Calculated properties

We ran r²SCAN on Mg2GaAl3 (R-3m) and found that its bulk modulus K is 68 GPa. We ran r2SCAN+rVV10 on C10H9CuN3O6PV (P-1) and found that its VB effective density of states at 300 K is 2.3e+20 per cm³, its separation of the two highest valence bands in the VBM spin channel is 0.13 eV and its depth of the opposite-spin valence-band top below the VBM is 0.04 eV. When intermetallic Sc6PdAl5 (Cmmm) is calculated with r²SCAN, the bulk modulus K is 86 GPa. When a F_Se center in cubic RuSe2 is calculated with r2SCAN with HSE06 band edges, the trap level Et − Ev (+/0) is 1.02 eV and the donor ionization energy (+/0) is 0.24 eV. We ran PBEsol+DMFT on VSnS2Se2 (P-6m2) and found that its calculated band gap is 0.0 eV. When Ta-site vanadium in hafnium tantalum tin selenide (HfTaSnSe6) (P3m1) (1 in 4) is calculated with BEEF-vdW (remark: doubtful: it includes the strain energy of another functional's geometry), the energy of substitution is -0.1 eV. When strontium aluminum ruthenium oxide (Sr4AlRuO8) (Cmmm) is calculated with r²SCAN, the G is 78.4 GPa, the E-modulus is 197 GPa, the Poisson's ratio σ is 0.26, the volumetric mass density is 5.45 g cm⁻³, the bulk modulus B is 134 GPa and the universal anisotropy is 0.03. When CsRbSn2Sb2 (P3m1) is calculated with r2SCAN+rVV10, the occupation n_5p per Cs atom is 5.9, the cesium 5p band centre (filled states only, valence band top at zero) is -10.08 eV, the occupation n_4p per Rb atom is 6.0, the rubidium 4p band centre (filled states only, valence band top at zero) is -12.46 eV, the occupation n_5s per Sn atom is 1.6 and the tin 5s band centre (filled states only, valence band top at zero) is -6.96 eV. We ran r²SCAN on the (0001) surface of NaZrSe2 (R-3m) and found that its electron work function is 1.9 eV. When intermetallic TaIrAl2 (P4/mmm) is calculated with r²SCAN, the real dielectric function ε1(633 nm) is 1.7 and the optical dielectric constant (imaginary part, 633 nm) is 25. We ran r2SCAN with HSE06 band edges on a Cl_O center in bixbyite Sc2O3 (in the growth that favours it most) and found that its energy of defect formation with the Fermi level at the gap centre is 0.43 eV. We ran r2SCAN+rVV10 on Ba4Se2IBr (P2/m) and found that its volume-specific absorption cross-section σ_abs/V of a small sphere in H₂O (400–700 nm) is 5.6 μm²/μm³ and its volume-specific absorption cross-section σ_abs/V of a small sphere in H₂O (700–1350 nm) is 42 μm²/μm³. When lanthanum nickel phosphide (LaNi2P2) (I4/mmm) is calculated with r²SCAN, the resistivity ρa at T = 300 K is 46 micro-ohm cm and the c-axis resistivity at 300 K is 34 micro-ohm cm. Experimentally, it has a resistivity of 152 μΩ cm (polycrystal, 300 K, four-probe ac). When SiO2(001) [P4_12_12] covered by hexagonal Tl(0001) is calculated with r2SCAN+rVV10 with HSE06 band edges (remark: this method failed a lab check: a barrier's change between two metals on one substrate), the φBn is 3.25 eV and the φBp is 4.30 eV. We ran r2SCAN+rVV10 on NaAg3Cl4 (I-42m) and found that its average net Bader charge per Na atom is 0.89 e, its average net Bader charge per Ag atom is 0.59 e and its average net Bader charge per Cl atom is -0.66 e. We ran r²SCAN on copper magnesium gallium sulfide (CuMg2GaS4) (I-42m) and found that its formation energy relative to the convex hull is 38 meV/atom, its cohesive energy Ec is 3.90 eV/atom and its volumetric mass density is 3.13 g cm⁻³. When intermetallic CaRuIr2Ga4 (R-3m) is calculated with r²SCAN, the density of states at the Fermi level is 0.36 per eV per atom. When erbium iridium germanide (ErIrGe2) (Immm) is calculated with r²SCAN (remark: 4f moments left out), the total magnetic moment per atom is 0.0 Bohr magnetons per atom. When intermetallic CrRh6Ir (P4/mmm) is calculated with r²SCAN, the Cr-site Vzz is -1.49 ×10²¹ V/m², the absolute value of the nuclear quadrupole coupling constant of chromium is 5.42 MHz and the highest NQR transition frequency for Cr is 2.71 MHz. When intermetallic Ni3Ir7 (C2/m) is calculated with r²SCAN, the elastic stiffness constant C44 is 196 GPa, the elastic stiffness constant C55 is 127 GPa, the elastic stiffness constant C66 is 195 GPa, the elastic stiffness constant C15 is 22.3 GPa, the elastic stiffness constant C25 is -1.0 GPa and the elastic stiffness constant C35 is -39.9 GPa. We ran r²SCAN on scandium ruthenium gallium silicide (Sc2Ru5GaSi2) (P4/mbm) and found that its density of states at the Fermi level is 0.63 per eV per atom. When the (110) surface of CsYHgSe3 (Cmcm) is calculated with r²SCAN, the specific surface energy is 0.3 J/m^2. We ran r2SCAN+rVV10 on titanium tungsten oxide (Ti2WO7) (P1) (no spin) and found that its formation enthalpy is -2.9 eV/atom. When intermetallic MoCrRh5Pt (Amm2) (double counting: fixed, bands: r2scan, kelvin: 600) is calculated with r2SCAN+DMFT at 600 K with a fixed double counting, the share of the density of states projected onto magnetic ions at the poorer gap edge in dynamical mean-field theory (0 if there is no gap or a wide band sets it) is 0.00 %. When PdGa5 on Ge(110) is calculated with r²SCAN, the interfacial energy per unit area (γ_int) is 0.56 J/m^2. When intermetallic TiTa2Nb2 (C2/m) is calculated with r²SCAN, the N_3d(EF) of Ti in states/(eV·Ti atom) is 1.61, the N_5d(EF) of Ta in states/(eV·Ta atom) is 1.28 and the N_4d(EF) of Nb in states/(eV·Nb atom) is 1.18. We ran r2SCAN+SOC on holes in indium gallium sulfide (InGaS2) (I4/mcm) (remark: The undoped crystal's own electrons and holes change the coefficient by 10 μV/K or more up to 10²⁰ per cm³ at 300 K, up to 10²⁰ at 600 K and up to 10²⁰ at 900 K, and the second set's often at heavier doping and lower temperature too. Those values, of which some even have their sign reversed, hang on the overlap, and on giving electrons and holes the same relaxation time. r2SCAN can close a real gap. HSE06 gives these bands no gap) and found that its S at carrier concentration 1e+18 cm⁻³ and T = 600 K is 1 μV K⁻¹, its S at carrier concentration 1e+19 cm⁻³ and T = 600 K is 9 μV K⁻¹, its S at carrier concentration 1e+20 cm⁻³ and T = 600 K is 70 μV K⁻¹ and its S at carrier concentration 1e+21 cm⁻³ and T = 600 K is 84 μV K⁻¹. When scandium palladium bismuth antimonide (Sc2Pd2BiSb) (Pm) is calculated with HSE06, the calculated direct band gap is 0.39 eV, the calculated band gap including spin-orbit coupling is 0.29 eV and the calculated SOC-corrected minimum direct gap is 0.30 eV. We ran r2SCAN+D3(BJ) on a sheet of AlPSiS (P3m1) (2 layers) (remark: doubtful) and found that its surface EA is 5.2 eV. When intermetallic LiLuNiSn (F-43m) (+2% biaxial strain in the (001) plane) is calculated with LDA, the lowest q = 0 optical phonon frequency ν_opt (minus sign if imaginary) is 141.2 1/cm. We ran PBEsol on TiPd5P (P4/mmm) and found that its lowest q = 0 optical phonon frequency ν_opt (minus sign if imaginary) is 100.4 1/cm. When In2Mg4CaSrO2 (P4/mmm) (1 + 1 superlattice) is calculated with WC, the N(E) within ~0.4 eV of EF is 0.343 states/eV per atom.